LuNi4Ga2Al (R-3m)
functional: MACE-MPA-0 (machine-learned potential)
mean atomic volume: 13.9 Å³ per atom

Tl2SrCaCl6 (R3)
functional: r2SCAN+rVV10
mean atomic volume: 31.0 Å³ per atom

K3Pa2NpN6 (No. 12)
functional: r2SCAN meta-GGA
mean atomic volume: 17.7 Å³ per atom

CoSi (No. 62), +1.2% (001) biaxial strain
functional: r2SCAN meta-GGA
mean atomic volume: 11.5 Å³ per atom

Ti2PtPdIn2 (No. 187)
functional: DFT (PBEsol)
mean atomic volume: 16.9 Å³ per atom

LaRhPdSnSb (No. 129)
functional: r2SCAN meta-GGA
mean atomic volume: 22.2 Å³ per atom

Y6Al2C (No. 225)
functional: r2SCAN meta-GGA
mean atomic volume: 25.4 Å³ per atom

La2Si (Cmcm)
functional: SevenNet-l3i5 (machine-learned potential)
remark: doubtful: it relaxed to a cell whose proportions differ from the given one's by over 8%
mean atomic volume: 29.9 Å³ per atom

SrTiIrGa (No. 216)
functional: DFT (PBEsol)
mean atomic volume: 17.5 Å³ per atom

Ti4SeTe7 (P3m1)
functional: rev-vdW-DF2
mean atomic volume: 26.7 Å³ per atom

Ti3TaN (No. 12)
functional: r2SCAN meta-GGA
mean atomic volume: 14.7 Å³ per atom

TaNi7 (No. 225), [110] axis strained uniaxially by +1.5%
functional: r2SCAN meta-GGA
remark: doubtful
mean atomic volume: 11.4 Å³ per atom

WO3 (P6)
functional: r2SCAN+U
mean atomic volume: 14.2 Å³ per atom
measured: WO3 (P21/c): volume 13.24 Å³/atom (diffraction)

LaPuO2Br2 (No. 99)
functional: r2SCAN+rVV10
mean atomic volume: 20.7 Å³ per atom

Ti2VTa3Ge3 (No. 38)
functional: r2SCAN meta-GGA
mean atomic volume: 16.0 Å³ per atom

Si3Te2Se (P-3m1)
functional: r2SCAN+rVV10
mean atomic volume: 22.6 Å³ per atom